Computed values

PBEsol+DMFT at 600 K with a fixed double counting gives PrCo3Cu2 (space group #191) (double counting: fixed, kelvin: 600) (remark: 4f levels left out; 4f moments left out) a percentage of magnetic-ion-derived states at the poorer edge of the DMFT gap Eg, reported as 0 if Eg is zero or set by a wide band of 0.00 % and an average long-lived magnetic moment of the Co atoms from DMFT of 0.90 Bohr magnetons.

PBE0 predicts that Ge on Al's site next to Ti on Al's site in wurtzite AlN (space group P63mc) has a (2+/1+) charge transition level above the VBM of 3.27 eV, a (1+/1-) charge transition level above the VBM of 4.80 eV and a (1-/2-) charge transition level above the VBM of 5.89 eV.

As measured, Sr2InTaO6 (P21/c) has a band gap of 3.84 eV (powder, diffuse reflectance). GW (G₀W₀@r2SCAN) gives Sr2InTaO6 (space group #225) a calculated lowest direct bandgap of 6.117 eV.

r²SCAN predicts that NaCl-type HfC has a superconducting transition temperature for μ* = 0.10 of 0.00 K and a superconducting transition temperature for μ* = 0.16 of 0.00 K.

r2SCAN+rVV10 predicts that HgCd2S3 (space group Cc) (at 300 K) has a phonon thermal conductivity along the a axis of 1.0 W/mK, a lattice thermal conductivity along [010] of 0.79 W/mK and a c-axis lattice thermal conductivity of 1.0 W/mK.

r2SCAN with HSE06 band edges predicts that Se vacancy in CuZnGaSe3 (space group Cm) (site 2a at 0.5 0 0.76, in the growth that favours it most) (remark: further charges may be stable) has a defect formation enthalpy with the Fermi energy at midgap of 2.12 eV.

derived from the RPA on formation and cohesion (on r2SCAN's orbitals) predicts that NbNiAs (space group #62) has a mass-specific heat of formation −ΔHf/m from the RPA of 0.762 kJ/g.

HSE06 + spin-orbit coupling predicts that the GaSb0.1875As0.8125/Al0.6875In0.3125As heterojunction, (001) orientation, at the in-plane lattice constant of GaAs has a conduction-band edge of Al0.6875In0.3125As above that of GaSb0.1875As0.8125 of 0.207 eV, a valence-band edge of GaSb0.1875As0.8125 above that of Al0.6875In0.3125As of 0.558 eV, a calculated energy gap of GaSb0.1875As0.8125 of 0.989 eV and a calculated energy gap of Al0.6875In0.3125As of 1.754 eV.

HSE06 predicts that WTe7O24 (space group #148) has a κph at 300 K along the most thermally conductive direction, from the BTE at the HSE06 level of 40.23 W/mK.

r2SCAN+rVV10 gives ScCo2Pb (space group #225) a calculated band gap of 0.0 eV.

r²SCAN predicts that Ca3Y2TaN6 (space group #12) has a N(EF) with SOC of 0.57 per eV per atom and a binding energy per atom relative to free atoms (SOC included) of 5.69 eV/atom.

r²SCAN predicts that HgGa4P4Se (space group #160) (remark: signs depend on the cell's orientation) has a piezoelectric strain tensor component d15 of 10.5 pC/N, a piezoelectric strain tensor component d22 of -0.2 pC/N, a piezoelectric strain tensor component d31 of 0.3 pC/N and a piezoelectric strain tensor component d33 of 0.2 pC/N.

r²SCAN gives Fe4NiPd2Pt2 (space group #12) a Fe 3d projected DOS at the Fermi level (states/eV per Fe atom) of 0.68, a Ni 3d projected DOS at the Fermi level (states/eV per Ni atom) of 0.59, a Pd 4d projected DOS at the Fermi level (states/eV per Pd atom) of 0.23 and a Pt 5d projected DOS at the Fermi level (states/eV per Pt atom) of 0.31.

r2SCAN shifted to the HSE06 gap predicts that MgZr(BO3)2 (space group R-3) has a n⊥c (λ = 589 nm) of 1.84 and a nc(589 nm) of 1.78.

r2SCAN+rVV10 predicts that hexagonal Re(10-10) deposited on tetragonal Pr2O2Te(103) has a shortest nearest-neighbour distance across the interface of 1.99 angstrom and an interface dipole barrier of 1.68 eV.

r²SCAN gives vacancy-assisted diffusion of substitutional Sn on Si sites in diamond-cubic Si (q=0) (remark: In r2SCAN, at the lowest form, the triplet lies only +0.04 eV from the closed shell before it relaxes, and it has a path only in the smaller cell) an energy barrier for three-dimensional migration of 1.58 eV.

r²SCAN gives SrRh2Cu (space group R3m) a net magnetization of 0.2 μ_B/atom.

r2SCAN+rVV10 shifted to the HSE06 gap predicts that Tl2PbHgCl4 (space group C2/m) has a n(0) of 2.29, an optical permittivity ε_opt of 5.22, a RI at 589 nm of 2.43, a double refraction at long wavelengths of 0.164, a birefringence at 589 nm of 0.224 and an E_onset (direct absorption, α = 1/μm) of 3.09 eV.

r²SCAN gives Sc6BiP4 (space group #63) a color coordinate L* of 72, an a* value of -2, a CIELAB b* (+ yellow, − blue) of 0.00 and a CIELAB chroma C* of 2.

r²SCAN predicts that ScMnSi (space group #189) has a √⟨u²⟩ per Cartesian component for Sc at 298 K of 0.075 angstrom, a √⟨u²⟩ per Cartesian component for Mn at 298 K of 0.075 angstrom and a √⟨u²⟩ per Cartesian component for Si at 298 K of 0.076 angstrom.

r2SCAN+rVV10 with HSE06 band edges predicts that a Cr atom occupying a Sn lattice site in Sn(IO3)4 (space group #2) (in equilibrium with the host's decomposition products) has a formation energy (charge -4, Fermi level at VBM) of 14.27 eV.

HSE06 predicts that Ni2InCuSn4 (space group #164) has a formation energy of -0.1 eV/atom.

r2SCAN+rVV10 predicts that RbMnSbTe3 (space group P21/m) has a mean atoms-in-molecules (AIM) charge on Rb of 0.79 e, a mean atoms-in-molecules (AIM) charge on Mn of 0.89 e, a mean atoms-in-molecules (AIM) charge on Sb of 0.70 e and a mean atoms-in-molecules (AIM) charge on Te of -0.79 e.

r²SCAN gives Pd4Cu2Ag3 (space group #12) a Pd 4d electron count per atom (filled states) of 9.5, a barycentre of the filled part of the Pd 4d band referenced to the Fermi energy of -2.19 eV, a Cu 3d electron count per atom (filled states) of 9.8, a barycentre of the filled part of the Cu 3d band referenced to the Fermi energy of -1.98 eV, an Ag 4d electron count per atom (filled states) of 9.8 and a barycentre of the filled part of the Ag 4d band referenced to the Fermi energy of -4.47 eV.